Simulation summary

## rutile ZnF2 (P42/mnm), (110) surface, ending in F over Zn2F2, from the bulk band edges
r²SCAN results
surface ionization potential (IP): 9.00 eV

## diiron trioxide (Fe2O3) (Pna2_1), (120) facet, terminated by O (out of Fe2O4), with a half-occupied layer of O, a half-occupied layer of Fe2O2, a half-occupied layer of Fe4O4, a half-occupied layer of Fe2O2, a half-occupied layer of O, Fe, Fe2O3 (out of Fe2O4) and O beneath, from the bulk band edges
r2SCAN+U results
surface ionization potential (IP): 7.11 eV
experimental value: Fe2O3 (hematite (alpha, corundum type), R-3c): surface ionisation energy 6.6 eV (film, photoelectron spectroscopy)

## ordered Ga0.5Al0.5Sb(100) (Pmn2_1), 13.0 Å thick layer
rev-vdW-DF2 results
surface ionization potential (IP): 4.91 eV

## MoTe2 (Cmce), (001) surface, ending in Te over Mo, pattern: 1 of 2 that end so, from the bulk band edges
r2SCAN+rVV10 results
surface ionization potential (IP): 5.00 eV
experimental value: MoTe2 (P63/mmc): surface ionisation energy 4.9 eV ((0001) face, photoemission)

## O4SnV(100) (I4_1md)
r²SCAN results
surface ionization potential (IP): 5.38 eV

## Na2ZnV2O7 (P-421m), (101) surface, ending in O (out of 3 O) over Na, 2 O (out of 3 O) and V, from the bulk band edges
r²SCAN results
surface ionization potential (IP): 7.23 eV

## dithorium oxide phosphate (Th2O(PO4)2) (Cmce), (100) facet, terminated by 2 O, with Th2O5P2 beneath, from the bulk band edges
HSE results
surface ionization potential (IP): 8.27 eV

## ordered Ga0.25Al1.75O3(0001) (R-3)
r²SCAN results
surface ionization potential (IP): 6.68 eV

## Co2SnBr6 (I4mm), (100) surface
r2SCAN+rVV10 results
surface ionization potential (IP): 6.64 eV

## Ca4N4Ti(-113) (P-1)
r2SCAN+rVV10 results
surface ionization potential (IP): 2.95 eV

## gallium(II) oxide (GaO) (P4_12_12), (100) facet, GaO-terminated, with Ga beneath, from the bulk band edges
r²SCAN results
surface ionization potential (IP): 6.89 eV

## AgAlGeO4(100) (I-4), terminated by a half-occupied layer of O, with O beneath, from the bulk band edges
HSE results
surface ionization potential (IP): 8.78 eV

## ordered In1.75Ga0.25O3(001) (C2/c), InO2-terminated, with InGaO2 beneath, from the bulk band edges
r²SCAN results
surface ionization potential (IP): 6.41 eV

## NH4NaSO4·2H2O(001) (P2_12_12_1), Na-terminated, with O beneath, from the bulk band edges
r2SCAN+rVV10 results
surface ionization potential (IP): 6.69 eV

## AgAu2Hf2NaO6(100) (C2/m)
r²SCAN results
surface ionization potential (IP): 5.37 eV

## ordered CuAlSe0.5S1.5(001) (C2), Cu-terminated, with Se beneath, from the bulk band edges
HSE results
surface ionization potential (IP): 5.99 eV

## Sr3GaP3 (Cmce), (201) surface, ending in Sr over P, Sr, P, Ga, Sr, P and Sr, from the bulk band edges
HSE results
surface ionization potential (IP): 3.54 eV

## BaRuO4F (P-1), (001) surface, ending in 2 O over Ru, from the bulk band edges
HSE results
surface ionization potential (IP): 6.60 eV

## tin(II) sulfate (SnSO4) (P-1), (001) facet, terminated by a half-occupied layer of O, with S beneath, from the bulk band edges
r2SCAN+rVV10 results
surface ionization potential (IP): 6.62 eV

## Cd2O8Sn3(100) (C2/m)
r²SCAN results
surface ionization potential (IP): 6.53 eV

## Se6Sn2Zr, two-dimensional (2D) nanosheet
LDA results
ionization potential (IP): 6.32 eV

## O4VZr(11-1) (P2/c), O-terminated, with 2 O beneath, from the bulk band edges
HSE results
surface ionization potential (IP): 7.12 eV

## RbCON4H(001) (P-1), terminated by 2 N, with RbN beneath, from the bulk band edges
HSE results
surface ionization potential (IP): 5.78 eV

## CaO6SiTe(11-20) (P312), O-terminated, with O and O beneath, from the bulk band edges
HSE results
surface ionization potential (IP): 9.10 eV